Calculated properties

We ran hybrid DFT (HSE06) on Ca3SbP (space group R3c) and found that its computed VBM–CBM gap is 2.00 eV.
We ran hybrid DFT (HSE06) on PaCs3F8 (space group I4/mmm) and found that its computed VBM–CBM gap is 6.75 eV.
When Sr7HfN6 (space group Pbcn) is calculated with hybrid DFT (HSE06), the computed VBM–CBM gap is 2.04 eV.
When GaInTe2 (space group P4/mmm) (at p = 6 GPa) is calculated with MVS, the computed VBM–CBM gap is 0.00 eV.
When Bi2W5Ta6 (space group I4/mmm) is calculated with DFT (r2SCAN), the computed VBM–CBM gap is 0.00 eV.
We ran DFT (r2SCAN) on AgAu4In (space group Cmmm) and found that its computed VBM–CBM gap is 0.00 eV.
We ran hybrid DFT (HSE06) on SnZrO4 (space group P2/c) and found that its computed VBM–CBM gap is 5.25 eV.
When Ho2Te3 (holmium(III) telluride) (space group C2/m) is calculated with hybrid DFT (HSE06) (remark: 4f levels left out), the computed VBM–CBM gap is 1.34 eV.
When ReKO2F4 (space group P-421m) is calculated with r2SCAN+rVV10, the computed VBM–CBM gap is 3.82 eV.
We ran hybrid DFT (HSE06) on SrRh2O6 (space group P-31m) and found that its computed VBM–CBM gap is 1.08 eV.
We ran hybrid DFT (HSE06) on Sn2P2Se6 (space group Pc) and found that its computed VBM–CBM gap is 2.00 eV. In experiments on Sn2P2Se6 (Pc), the band gap is 2.0 eV (77 K).
We ran r2SCAN+rVV10 on CaLiNaBr4 (space group Imma) and found that its computed VBM–CBM gap is 5.18 eV.
We ran hybrid DFT (HSE06) on KAg2MoCl8 (space group P-1) and found that its computed VBM–CBM gap is 0.00 eV.
When TiScAs (space group P4/nmm) is calculated with DFT (r2SCAN), the computed VBM–CBM gap is 0.00 eV.
We ran PBEsol+DMFT on TiZrSb (space group P4/nmm) and found that its computed VBM–CBM gap is 0.00 eV.
We ran r2SCAN+rVV10 on C14H8I2N4 (space group P21/c) and found that its computed VBM–CBM gap is 2.29 eV.
We ran DFT-PBEsol on GeSiN2O (space group Cm) and found that its computed VBM–CBM gap is 3.70 eV.
We ran BLYP on the (110) surface of IrGaGe2 (space group Cmcm) (3.6 Å film) and found that its computed VBM–CBM gap is 0.00 eV.
We ran hybrid DFT (HSE06) on Li2GeO3 (lithium metagermanate) (space group Cmc21) and found that its computed VBM–CBM gap is 5.60 eV. In experiments on it, the optical gap is 6.0 eV.
When NaCo3(HAsO4)2(AsO4) (space group C2/c) is calculated with hybrid DFT (HSE06), the computed VBM–CBM gap is 3.94 eV.
We ran hybrid DFT (HSE06) on InLaTe2 (space group R3m) and found that its computed VBM–CBM gap is 0.78 eV.
We ran r2SCAN+rVV10 on Sn2GaSb (space group I-42d) and found that its computed VBM–CBM gap is 0.00 eV.
When C8H8B2F4 (space group P21/c) is calculated with hybrid DFT (HSE06), the computed VBM–CBM gap is 3.90 eV.
We ran hybrid DFT (HSE06) on ZnAlAsSe (space group R3m) (-1.5% biaxial strain in the (0001) plane) and found that its computed VBM–CBM gap is 2.47 eV.
When PtTa2W (space group P4/mmm) (at the lattice parameters of WMo2Pt) is calculated with DFT (LDA), the computed VBM–CBM gap is 0.00 eV.
When GaAg2TlF6 (space group R-3) is calculated with DFT (r2SCAN), the computed VBM–CBM gap is 3.37 eV.
We ran hybrid DFT (HSE06) on C11H21N2O5P (space group P21) and found that its computed VBM–CBM gap is 5.40 eV.
When KNaBe2F6 (space group C2/c) is calculated with hybrid DFT (HSE06), the computed VBM–CBM gap is 9.67 eV.
We ran r2SCAN+U on Ni4O5 (space group R-3m) and found that its computed VBM–CBM gap is 2.70 eV.
We ran hybrid DFT (HSE06) on SmScO3 (samarium scandate) (space group Ibca) (remark: 4f levels left out) and found that its computed VBM–CBM gap is 5.14 eV. Measurements on SmScO3 (Pnma) find an optical gap of 5.55 eV (from extrapolating the direct absorption edge, at an unstated temperature, by spectroscopic ellipsometry, on a film).
When argutite (germania) is calculated with hybrid DFT (HSE06), the computed VBM–CBM gap is 3.74 eV. When GeO2 (P42/mnm) is measured, the band gap is 4.68 eV (rutile, 10 K, optical absorption).
We ran hybrid DFT (HSE06) on SnPbTe2 (space group P4/mmm) and found that its computed VBM–CBM gap is 0.28 eV.